Simulation summary

Q: What does r2SCAN give for monoclinic CoNi$_{2}$Si (space group P2$_{1}$/m)?
A: The Curie Weiss temperature is 133 K.

Task: estimate the HSE06 result for monoclinic Mn$_{3}$Li$_{2}$SbO$_{8}$ (space group C2/m).
Answer: sizes of the largest moments within atomic spheres (Mn) 3.37 μB and sizes of the largest moments within atomic spheres (O) 0.11 μB

In experiments on SnPbO3 (Fd-3m), the band gap is 2.8 eV (powder, UV-vis diffuse reflectance).
Task: estimate the HSE06 result for monoclinic SnPbO$_{3}$ (space group C2/m).
Answer: calculated band gap 3.1 eV

Q: What does r2SCAN give for tetragonal TiLuGe (space group P4/nmm)?
A: The interband ε2 (0.5 eV) is 23, the interband ε2 (0.75 eV) is 20, the interband ε2 (1 eV) is 19, the interband ε2 (1.25 eV) is 20, the interband ε2 (1.5 eV) is 21 and the interband ε2 (2 eV) is 16.

Q: What does PBEsol give for rhombohedral Zr$_{2}$Hf$_{2}$C$_{3}$O (space group R$\bar{3}$m)?
A: The bulk modulus is 230 GPa.

Task: estimate the r2SCAN result for pyrite-type NiS$_{2}$ (space group Pa$\bar{3}$).
Answer: shear modulus 70 GPa and Young's modulus 168 GPa

Task: estimate the r2SCAN result for monoclinic ZnAuNi (space group P2$_{1}$/m).
Answer: unscreened plasma energy of free electrons 5.62 eV, least unscreened plasma energy over polarisations 5.17 eV, plasmonic quality −ε1/ε2 at 633 nm 0.12, sunlight absorbed by an opaque piece 35 %, daylight through a 10 nm film 22 % and width of hyperbolic range 0.00 eV

Task: estimate the r2SCAN+rVV10 result for a (001) slab of orthorhombic ordered SnSe$_{0.5}$S$_{0.5}$ (space group Pmc2$_{1}$).
Answer: surface energy 0.3 J/m2

Q: What does optB88-vdW give for C10H10FeN4O10 (space group P-1)?
A: The net magnetic moment is 0.1 μB/atom.

Q: What does r2SCAN give for NiIrTe6 (space group R-3)?
A: The colour CIELAB (L*) is 83, the colour CIELAB (a*) is 1, the colour CIELAB (b*) is 4 and the colour CIELAB (C*) is 4.

Q: What does LAK give for cubic Co$_{5}$Zr (space group F$\bar{4}$3m)?
A: The net magnetic moment is 1.4 μB/atom.

Task: estimate the r2SCAN result for YZrCu6 (space group Pmm2).
Answer: volume 15 Å³/atom

Task: estimate the r2SCAN+rVV10 result for MgZnSe2 (space group Pmn21) (at 300 K).
Answer: median free path (heat carriers) 86 nm, median speed (heat carriers) 2.0 km/s and median lifetime (heat carriers) 45 ps

Q: What does r2SCAN give for cubic AlZnNi$_{2}$ (space group Fm$\bar{3}$m)?
A: The formation energy is -0.5 eV/atom.

Q: What does r2SCAN give for tetragonal Mn$_{3}$Si$_{4}$ (space group I4/mmm) (no spin)?
A: The density of states within about 0.4 eV of the Fermi level is 0.623 states/eV per atom.

Task: estimate the r2SCAN result for cubic InNbNi$_{2}$ (space group Fm$\bar{3}$m).
Answer: colour CIELAB (L*) 75, colour CIELAB (a*) 3, colour CIELAB (b*) -4 and colour CIELAB (C*) 5

Task: estimate the r2SCAN result for tetragonal Al$_{2}$Co$_{2}$Ir$_{2}$CuHf (space group P$\bar{4}$m2) (-3% biaxial strain in the (001) plane).
Answer: density of states within about 0.2 eV of the Fermi level 0.432 states/eV per atom, energy relative to the unstrained cell 17.28 meV/atom and mean in-plane stress, positive in tension -5.686 GPa

Q: What does r2SCAN give for tetragonal Ga$_{2}$IrTi$_{5}$ (space group I4/mmm)?
A: The log moment slope with log volume is 6.30 and the hydrostatic bulk modulus is 149 GPa.

Q: What does r2SCAN give for LaCuAl11 (space group C2/m)?
A: The elastic constant (C11) is 134 GPa, the elastic constant (C12) is 53.9 GPa, the elastic constant (C13) is 67.2 GPa, the elastic constant (C22) is 154 GPa, the elastic constant (C23) is 74.2 GPa and the elastic constant (C33) is 104 GPa.

Q: What does r2SCAN+rVV10 give for the (210) surface of β-HgS (space group F-43m)?
A: The surface energy is 0.4 J/m2.

Task: estimate the r2SCAN+U result for tetragonal VTa$_{2}$O$_{6}$ (space group P4$_{2}$/mnm) (remark: not an altermagnet).
Answer: spin polarisation of a current along its best direction 0.00 %, largest altermagnetic splitting 0.00 eV and mean altermagnetic splitting 0.000 eV

Q: What does r2SCAN give for tetragonal Ga$_{4}$RuCo$_{2}$ (space group I4/mmm)?
A: The width of hyperbolic range is 0.00 eV and the mean interband ε2 from 800 to 2500 nm is 35.

Q: What does RPA@r2SCAN give for SnPb2STeSe (space group C2) (remark: doubtful: the cell and its end members may not have kept one structure)?
A: The energy of mixing from Pb2SnSSe2 and Pb2SnSTe2 in the Imm2 structure is 15.74 meV/atom.

Q: What does r2SCAN give for La4CoZn3 (space group P4/mmm)?
A: The log moment slope with log volume is 1.60 and the hydrostatic bulk modulus is 50.0 GPa.

Task: estimate the r2SCAN+rVV10 result for tetragonal PbBa$_{3}$Br$_{4}$F$_{4}$ (space group P4mm).
Answer: field gradient Vzz (Pb) 3.54 ×10²¹ V/m² and field gradient's asymmetry (Pb) 0.00

In the lab, MgTe2 (Pa-3) shows a volume of 28.89 Å³/atom (diffraction).
Task: estimate the PET-OMAD-S (machine-learned potential) result for orthorhombic MgTe$_{2}$ (space group Pnnm).
Answer: volume 30 Å³/atom

Task: estimate the r2SCAN+U result for tetragonal RhNiTeO$_{6}$ (space group P4$_{2}$nm).
Answer: other spins edge below the valence band top 0.15 eV and other spins edge above the conduction band bottom 0.83 eV

Task: estimate the r2SCAN with spin–orbit coupling result for n-type carriers in hexagonal SnZnY (space group P6$_{3}$/mmc) (remark: The undoped crystal's own electrons and holes change the coefficient by 10 μV/K or more up to 10²¹ per cm³ at 300 K, up to 10²¹ at 600 K and up to 10²¹ at 900 K, and the second set's often at heavier doping and lower temperature too. Those values hang on the overlap, and on giving electrons and holes the same relaxation time. r2SCAN can close a real gap. HSE06 gives these bands no gap).
Answer: Seebeck coefficient at 900 K (doping 1e+18 per cm³) -27 μV/K, Seebeck coefficient at 900 K (doping 1e+19 per cm³) -28 μV/K, Seebeck coefficient at 900 K (doping 1e+20 per cm³) -28 μV/K and Seebeck coefficient at 900 K (doping 1e+21 per cm³) -28 μV/K

Q: What does r2SCAN with spin–orbit coupling give for Bi10O12(SeO4)3 (space group C2)?
A: The valence spin splitting is 19 meV, the conduction spin splitting is 46 meV and the conduction spin splitting coefficient α is 0.33 eV Å.

Task: estimate the MACE-MPA-0 (machine-learned potential) result for hexagonal Al$_{5}$CuTi$_{4}$ (space group P$\bar{6}$m2).
Answer: bulk modulus 107 GPa

Task: estimate the r2SCAN result for orthorhombic Zn$_{2}$MgS$_{3}$ (space group Imm2).
Answer: electronic permittivity 4.80, ionic permittivity 2.95, refractive index 2.19, birefringence 0.019, reflectance below the gap 0.139 and electronic polarisability 16.5 Å³ per formula unit

Task: estimate the r2SCAN result for orthorhombic Nb$_{2}$O$_{9}$P$_{2}$ (space group Cmce).
Answer: elastic constant (C44) 66.4 GPa, elastic constant (C55) 67.8 GPa and elastic constant (C66) 37.3 GPa